Formula; Symmetry; System; Theory; Band gap in PBE [eV]; observed
PdBi2 intermetallic; I4/mmm, tetragonal; compare: structure; DFT-PBE; 0.00; band gap = 0 eV (a metal, no gap)
LiAlS4 (lithium aluminum sulfide); P2_1/c, monoclinic; compare: mixture; DFT-PBE; 1.37; -